Simulation summary

According to r2SCAN+rVV10, KLi3TiSe4 (space group R3m) has a net spin moment of 0.00 Bohr magnetons per atom. According to PW91, perovskite KMgF3 (space group Pm-3m) (at a pressure of 6 GPa) has a computed smallest direct gap of 8.216 eV. According to r2SCAN+rVV10, LaYO2Te (space group P4/nmm) (temperature: 300) has a r2SCAN BTE 4ph share of heat-carrying phonon scattering at T = 300 K of 9 % and a mean free path above which phonons carry half of the heat at 300 K (Boltzmann transport, r²SCAN) of 12.2 nm. At the PBE level, K2CdO2 (space group Pbcn) shows a density of 3.71 g/cm3, an energy above the convex hull of competing phases of -32 meV per atom and an energy of cohesion of 2.89 eV atom⁻¹. At the r2SCAN level, NaF (space group Pm-3m) shows a net spin moment of 0.00 Bohr magnetons per atom. At the r2SCAN+U level, BaCo3Al2O7 (space group Cm) shows a density of 4.97 g/cm3. According to r2SCAN, RbK7ZnSn (space group P3m1) has a density of 1.41 g/cm3, an energy above the convex hull of competing phases of 36 meV per atom, an energy of cohesion of 1.21 eV atom⁻¹ and a N(EF) of 0.60 per eV per atom. According to PBEsol, fcc Ti ((111) in-plane biaxial strain of -0.8%) has a ρλ perpendicular to the c-axis of 5.249 10⁻¹⁶ Ω m², a c-axis resistivity–mean free path product of 5.082 10⁻¹⁶ Ω m², a total energy per atom referenced to zero strain of 1.324 meV per atom and a mean in-plane normal stress in the tension-positive convention of -1.672 GPa. In experiments on unstrained AuAl2 (Fm-3m), the volume is 18.00 Å³/atom (diffraction). According to LDA, purple plague (AuAl2) (space group Fm-3m) (-1% biaxial strain in the (001) plane) has a volume of 17.5 A^3/atom. As measured, BaS (Fm-3m) has an electronic permittivity of 4.64 (rock-salt) and a refractive index of 2.155 (at 589 nm). At the PBEsol level, rock-salt BaS (space group Fm-3m) shows an average electronic part of the relative permittivity of 5.042, a directionally averaged long-wavelength refractive index of 2.245 and a ne − no of 0.000. At the r2SCAN level, Al6SnAu (space group P4/nmm) (2/2 SL) shows a formation energy from the elements of 0.07 eV atom⁻¹. According to r2SCAN+U, LaBi2NiReO9 (space group P21) (remark: the magnetic order is undecided) has a maximum on-site magnetic moment of 1.67 μB, a μ_0M_s of 0.12 T and an energy gain of the FM state over the most stable alternative spin configuration of 0.0 meV per magnetic atom.